compound	symmetry	system	method	remark	highest-frequency Γ mode without LO–TO splitting [cm-1]	experiment
Co6BSn2	Fm-3m	-	SevenNet-0 (machine-learned potential)	without LO-TO splitting	629	-
w-aluminum nitride	-	shear strain of +0.75% between the [0001] and [1-100] directions	DFT (PBEsol)	without LO-TO splitting	715	AlN (F-43m): highest zone-centre phonon 646 cm⁻¹ (film, infrared spectroscopic ellipsometry)
Sr2Ru4Ge2AsP	Amm2	-2% biaxial strain in the (100) plane	DFT (PBEsol)	without LO-TO splitting	390	-
CsCl-type CuTi	-	-	DFT (r2SCAN)	without LO-TO splitting	209	-
Al6Co3NiTi2	No. 107	1.5 GPa	DFT (PBEsol)	without LO-TO splitting	390	-
CaZnN	P42/mmc	-	DFT (PBEsol)	without LO-TO splitting	675	-
CoCuLuP2	No. 119	-	DFT (PBEsol)	without LO-TO splitting	439	-
Hf2MoAu	P4/mmm	-	hybrid DFT (HSE06)	without LO-TO splitting	206	-
La2O6SnSr	No. 148	under uniaxial strain of -1.5% in the [11-20] direction	DFT (r2SCAN)	without LO-TO splitting	631	-
copper(II) orthovanadate	No. 2	-	hybrid DFT (HSE06)	without LO-TO splitting	941	-
YAlTiO5	Pbam	-	DFT (r2SCAN)	without LO-TO splitting	909	-
Ca3H2Sn	No. 63	-	DFT (r2SCAN)	without LO-TO splitting	1124	-